At the r²SCAN+rVV10 level, rhombohedral Zn3Hg in #166 shows a net magnetic moment of 0.00 μB per atom. At the HSE06@PBE level, tetragonal PbSrF4 in #129 shows a calculated band gap of 5.25 eV. At the PBEsol+DMFT at 600 K level, monoclinic CrAl3O6 in #12 (double counting: following, kelvin: 600) shows a magnetic ions' share of the states at the poorer edge of the gap by DMFT, taken as 0 if there is no gap or a wide band sets it of 80 % and a mean lasting moment of the Cr atoms by DMFT of 3.0 μB. According to rev-vdW-DF2, a two-dimensional crystal of tetragonal SnPbO2 in #99 (3 ML) has a mean distance to the nearest neighbour of 2.278 Å, a height between the outermost atoms of 12.53 Å and a mean spacing of the layers of 5.072 Å. At the DFT-PBE level, TiMnRh2 in Fm-3m shows a largest atomic moment of 3.75 μB, a magnetisation of 0.96 T, a size of the spin polarisation at Fermi level of 30 % and a lead of parallel spins over the best other order of 38 meV per magnetic atom. In the lab, Sr3TeO6 (P-1) shows a volume of 14.36 Å³/atom (296 K, diffraction). At the DFT-PBE level, Sr3TeO6 in R-3 shows a volume of 16.7 Å³ per atom. According to DFT-r2SCAN, monoclinic Be2FeB2 in #12 has a density of 4.18 g/cm³, an energy above competing phases of 220 meV/atom and a cohesive energy of 4.90 eV/atom. Experimentally, unstrained Cu (Fm-3m) has a plasma energy of 9.3 eV (optical constants), a plasma energy of 8.4 eV (300 K, infrared Drude fit) and a plasma energy of 9.3 eV (bulk). According to DFT-PBEsol, cubic Cu in #225 (uniaxially strained by +2% along [111]) has a density of states within about 0.2 eV of the Fermi level of 0.300 states/eV per atom, a mean Fermi velocity of 10.84 10⁵ m/s, a Drude plasma energy (mean over directions) of 9.031 eV, a Drude plasma energy (in the basal plane) of 9.044 eV, a Drude plasma energy (along c) of 9.006 eV and a resistivity times mean free path, ρλ (mean over directions) of 6.574 10⁻¹⁶ Ω m². At the rSCAN level, Ti4Si3Ge in P2/m shows a density of states within about 0.2 eV of the Fermi level of 0.493 states/eV per atom. According to r²SCAN+rVV10, monoclinic CsBrClF in #8 has a density of 3.65 g/cm³ and a cohesive energy of 2.72 eV/atom. According to MACE-MPA-0 (machine-learned potential), fcc Pt (uniaxially strained by +4.5% along [110]) has an energy relative to the unstrained cell of 8.346 meV/atom and a uniaxial stress, positive in tension of 2.930 GPa. According to r²SCAN+rVV10, Ca(ClO4)2 in C2/c has a calculated least direct gap of 6.53 eV. At the MACE-MPA-0 (machine-learned potential) level, TaWGe4 in P4/mmm shows a lowest optical phonon at the zone centre (negative if imaginary) of 89.78 cm⁻¹. According to r²SCAN+rVV10, orthorhombic SrCsPSeS3 in #62 has a density of 3.52 g/cm³ and a cohesive energy of 3.96 eV/atom. According to r²SCAN+U, tetragonal CrK2Cl6 in #139 has a density of 2.49 g/cm³, an energy above competing phases of 52 meV/atom and a states at Fermi level of 0.21 per eV per atom. At the DFT-r2SCAN level, cubic CeRb3F6 in #225 shows a volume of 23.6 Å³ per atom. As measured, KScS2O8 (monoclinic, KFe(SO4)2 type, C2/m) has a density of 2.49 g/cm³ (directly measured density). According to PBE0, rhombohedral KScS2O8 in #166 has a calculated least direct gap of 7.13 eV, a density of 2.34 g/cm³ and an energy above competing phases of 32 meV/atom. At the DFT-r2SCAN level, trigonal Sn2Ir2Mg in #164 shows a calculated band gap of 0.00 eV. According to DFT-HSE06, tetragonal BiBaRb2H in #123 has a calculated least direct gap of 1.10 eV. Measurements on unstrained SnO2 (P42/mnm) find a volume of 11.97 Å³/atom (diffraction). According to PBEsol+D3, rutile SnO2 in P42/mnm (-3% biaxial strain in the (001) plane) has a volume of 12.0 Å³ per atom. At the r²SCAN+rVV10 level, tetragonal ZnRbSb in #129 shows a volume of 30.3 Å³ per atom. According to DFT-PBEsol, TiN in Fm-3m (on the lattice of TiC) has an electron-phonon coupling constant λ of 0.813 and an electrons' mean free path at 300 K of 3.167 nm. At the DFT-r2SCAN level, CsCl-type PdMg (ε_biax = +2% in the (001) plane) shows a calculated band gap of 0.00 eV. Experiment gives HgBi2S4 (C2/m) a density of 7.02 g/cm³ (grumiplucite, calculated from X-ray cell). At the r²SCAN+D4 level, grumiplucite (HgBi2S4) in #12 shows a density of 6.93 g/cm³ and an energy above competing phases of -13 meV/atom.